DFT results

Formula & Symmetry & System & lab value & Method & Remark & Result \\
\hline
CsTlCeF6 & P312, no. 149 & - & - & r2SCAN & - & E_above_hull 64 meV per atom; cohesive energy (E_coh) 4.64 eV/atom; crystallographic density Dx 4.37 g cm⁻³; SOC-corrected formation energy -3.286 eV/atom \\
strontium tungstate (001) (I41/a)/copper tantalum sulfide (100) (P-43m) interface & - & - & - & r2SCAN+rVV10 with HSE06 band edges & - & hole barrier from SrWO4 into Cu3TaS4 -2.91 eV; electron barrier from Cu3TaS4 into SrWO4 0.194 eV \\
(CH3NH3)2NaRuCl6 & C2/m & - & - & r2SCAN+rVV10 & - & E_above_hull 44 meV per atom; cohesive energy (E_coh) 3.55 eV/atom; crystallographic density Dx 2.21 g cm⁻³ \\
TiSi2O6 & C2/c & electrons & - & HSE06 with spin–orbit coupling & The electrons are so heavy that they may hop rather than move in bands, which the calculation assumes & maximum S²σ/τ at 300 K 7.9 ×10¹⁰ W/(m K² s); maximum S²σ/τ at 600 K 7.9 ×10¹⁰ W/(m K² s); maximum S²σ/τ at 900 K 7.4 ×10¹⁰ W/(m K² s) \\
NaGaH3 & P21/c, no. 14 & - & - & HSE06 & - & computed bandgap energy 4.3 eV \\
RbAlP2S7 & C2, no. 5 & - & - & r2SCAN+rVV10 & - & ⟨V_Bader⟩(Rb) 28.3 Å3; ⟨V_Bader⟩(Al) 4.7 Å3; ⟨V_Bader⟩(P) 10.2 Å3; ⟨V_Bader⟩(S) 29.6 Å3 \\
Cmcm CrB(010) on C2/m Al2O3(100) & - & - & - & r2SCAN+rVV10 & - & shortest nearest-neighbour distance across the interface 2.07 Å; dipole potential step across the interface 1.06 eV \\
ScSnF5 & C2/c, no. 15 & - & - & r2SCAN & - & ⟨V_Bader⟩(Sc) 8.2 Å3; ⟨V_Bader⟩(Sn) 23.7 Å3; ⟨V_Bader⟩(F) 16.2 Å3 \\
LaScZrIr2 & I-4m2, no. 119 & - & - & r2SCAN & - & plasma frequency ωp 2.51 eV; √⟨v_F²⟩ 2.66 ×10⁵ m/s; ρλ 22.2 ×10⁻¹⁶ Ω m²; minimum plasma frequency 2.27 eV; largest intraband plasma frequency 2.62 eV; ρλ along the most favorable axis 20.3 ×10⁻¹⁶ Ω m² \\
Ba2Mo15Se19 & R-3c, no. 167 & - & band gap 0 eV (rhombohedral In2Mo15Se19 type, a metal, no gap) & HSE06 & - & computed bandgap energy 0.0 eV \\
In & Cmce, no. 64 & - & - & r2SCAN & - & L* value 90; CIELAB a* (+ red, − green) -3; CIELAB yellow-blue coordinate b* 1; metric chroma C*ab 3 \\
Ba4As2IBr & P2/m, no. 10 & - & - & r2SCAN+rVV10 & - & hole effective mass along the b axis 1.7 m_e; mh* (3° from a*) 5.9 m_e; valence-band hole effective mass at an angle of 3° to c 12 m_e \\
TbTiTaN4 & Pnma, no. 62 & - & - & r2SCAN & - & crystallographic density Dx 9.14 g cm⁻³; decomposition energy ΔEd (compound minus competing phases) -1 meV per atom \\
Al2Se5 & I4/m, no. 87 & under uniaxial strain of +1% in the [100] direction & - & r2SCAN & - & lowest zone-center optical phonon frequency (negative if imaginary) 87.81 cm-1; average electronic part of the relative permittivity 8.069; isotropically averaged refractive index n(λ → ∞) 2.841 \\
CsCeTe2 & P63/mmc, no. 194 & - & - & r2SCAN+rVV10 shifted to the HSE06 gap & - & computed energy difference ΔE (absorption onset minus band gap) 1.10 eV; photon energy at which the direct absorption coefficient reaches 10 μm⁻¹ 3.57 eV; direct absorption coefficient at 589 nm 0.00 per μm; ideal solar conversion efficiency of a 0.5 micron thick PV cell without phonon-assisted absorption 7.0 % \\
P3N3Cl3F3 & Cmc21 & - & - & r2SCAN+rVV10 & - & electron effective mass mn* (density of states) 0.95 m_e; effective conduction band density of states (300 K) 2.3e+19 cm^-3; energy distance from the lowest conduction band to the next 0.18 eV; hole effective mass mp* 17 m_e; effective hole mass for density of states calculations 10 m_e; NV (300 K) 8.2e+20 cm^-3 \\
Zr2TiAs2 & P4/mbm & - & - & r2SCAN & - & ⟨V_Bader⟩(Zr) 15.7 Å3; ⟨V_Bader⟩(Ti) 14.2 Å3; ⟨V_Bader⟩(As) 23.1 Å3 \\
RhGa3 & P42/mnm, no. 136 & mobile holes (h⁺) & - & r2SCAN with spin–orbit coupling & The undoped crystal's own electrons and holes change the coefficient by 10 μV/K or more up to 10²¹ per cm³ at 300 K, up to 10²¹ at 600 K and up to 10²¹ at 900 K, and the second set's often at heavier doping and lower temperature too. Those values, of which some even have their sign reversed, hang on the overlap, and on giving electrons and holes the same relaxation time. HSE06 gives these bands no gap & Seebeck coefficient at 300 K and a carrier concentration of 1e+18 cm⁻³ 2 uV/K; Seebeck coefficient at 300 K and a carrier concentration of 1e+19 cm⁻³ 2 uV/K; Seebeck coefficient at 300 K and a carrier concentration of 1e+20 cm⁻³ 5 uV/K; Seebeck coefficient at 300 K and a carrier concentration of 1e+21 cm⁻³ 18 uV/K \\
AlB2-type CrB2 & P6/mmm & - & shear modulus 175 GPa (single crystal, 300 K, rectangular parallelepiped resonance), Young's modulus 540 GPa, Poisson's ratio 0.207 (300 K, Hill average of measured elastic constants), C11 583.7 GPa (single crystal, 300 K, rectangular parallelepiped resonance), C12 117.3 GPa (single crystal, 300 K, rectangular parallelepiped resonance), C13 119.7 GPa (single crystal, 300 K, rectangular parallelepiped resonance) & vdW-DF2 & - & effective isotropic shear modulus μ 162 GPa; isotropic Young's modulus 391 GPa; polycrystalline Poisson's ratio ν 0.208; elastic constant C11 552 GPa; elastic constant C12 117 GPa; elastic constant C13 84.4 GPa \\
Fe2Co4AlGe & P4/nmm, no. 129 & - & - & PBEsol+DMFT & - & maximum dynamically screened moment of a d shell in the paramagnetic state 2.576 μB; maximum instantaneous local moment of a d shell 2.769 μB \\
CoCO3 & R-3c & - & bulk modulus 125 GPa & vdW-DF-cx & - & bulk modulus 131 GPa \\
C9H15N9OZn & Cc, no. 9 & - & - & r2SCAN+rVV10 & - & elastic tensor component C46 2.8 GPa \\
η-carbide-type Ti3Zn3O & - & - & - & r2SCAN & - & Ti 3d PDOS at EF (states/eV/Ti atom) 1.20; Zn 3d PDOS at EF (states/eV/Zn atom) 0.020; O 2p PDOS at EF (states/eV/O atom) 0.052 \\
Co6Al19 & C2/m, no. 12 & - & - & r2SCAN & - & Co 3d PDOS at EF (states/eV/Co atom) 0.45; Al 3p PDOS at EF (states/eV/Al atom) 0.16 \\